Simulation summary

At the WC level, Y$_{3}$Mg$_{2}$Tl (P$\bar{3}$m1) shows an energy of formation of -0.2 eV per atom.

At the r2SCAN level, Ca$_{3}$ErGa$_{2}$ (Pmc2$_{1}$) shows a mean linear thermal expansion at 300 K in the full quasi-harmonic approximation by r2SCAN of 17.7 10⁻⁶/K, a share of the positive part of the expansion at 300 K that modes with a negative Grüneisen parameter cancel, by r2SCAN of 0.0 % and an adiabatic warming under pressure at 300 K by r2SCAN of 10.1 K/GPa.

At the r2SCAN+U level, FeF4 (P21/c) shows a net moment of 0.0 μB per atom.

At the HSE03 level, Ga$_{3}$AsN$_{2}$(010) surface (Cmc2$_{1}$) (8.9 Å thick film) shows a calculated smallest direct gap of 2.016 eV.

At the PBEsol level, CaCuO$_{2}$ (P4/mmm) shows a resistivity from phonons at 300 K (in the basal plane) of 4.269 μΩ cm, a resistivity from phonons at 300 K (along c) of 236.8 μΩ cm, an electron-phonon coupling constant λ of 0.110 and an electrons' mean free path at 300 K of 30.61 nm.

According to r2SCAN+rVV10, Cs2RbAgI4 (I-42m) has a density of 4.66 g/cm³, an energy above competing phases of 38 meV/atom and a cohesive energy of 2.79 eV/atom.

According to r2SCAN, NiCuZn$_{3}$Sb$_{3}$ (P3m1) has a shear modulus of 22 GPa and a Young's modulus of 61 GPa.

At the PBEsol level, MgPt$_{2}$Sn$_{2}$ (P$\bar{4}$m2) (wavelength: 633, thickness: 10) shows a least plasma energy over polarisations of 5.61 eV, a reflectance at 633 nm of 76 %, a plasmonic quality −ε1/ε2 at 633 nm of 1.53, a lightness L* of 88, a redness a* of -6 and a yellowness b* of 18.

At the r2SCAN level, antiperovskite Mg3AsN (Pm-3m) shows a volume of 15 Å³ per atom.

According to PBE0@PBE, ordered Sn$_{0.25}$Ge$_{0.75}$O$_{2}$ (C2) (keeping the SnSi$_{3}$O$_{8}$ lattice) has a calculated smallest direct gap of 5.353 eV.

At the r2SCAN+rVV10 level, KLi2As (Pmmn) shows a calculated least direct gap of 1.20 eV.

At the r2SCAN level, Ba2HgP2 (Ibam) shows a net moment of 0.0 μB per atom.

At the r2SCAN level, ErAlSi (Cmcm) shows a density of 6.48 g/cm³, an energy above competing phases of -10 meV/atom and a states at Fermi level of 0.27 per eV per atom. In the lab, ErAlSi (α-ThSi2 type, I41/amd) shows a density of 5.689 g/cm³ (powder, X-ray density, X-ray Rietveld refinement).

According to PET-OMAD-S (machine-learned potential), CaWO$_{4}$ (calcium tungstate) (I4$_{1}$/a) has a shear modulus (Hill average) of 28.38 GPa, a Young's modulus (Hill average) of 76.34 GPa, an elastic constant C11 of 143.0 GPa, an elastic constant C12 of 69.64 GPa, an elastic constant C13 of 47.53 GPa and an elastic constant C33 of 127.9 GPa. When it is measured, the shear modulus is 37.4 GPa (scheelite, single crystal, 298 K, isotropic average), the Young's modulus is 96 GPa, the C11 is 150.6 GPa (4.2 K, ultrasound velocities), the C12 is 55.4 GPa (single crystal, 293 K), the C13 is 56.2 GPa (at 300 K) and the C33 is 132.4 GPa (1.5 K, ultrasound velocities).

At the r2SCAN level, Ba2AuGa (R3m) shows a calculated band gap of 0.0 eV.

At the r2SCAN+D4 level, P$_{2}$Br$_{3}$Cl$_{4}$ (R3) shows an energy of formation of -0.6 eV per atom.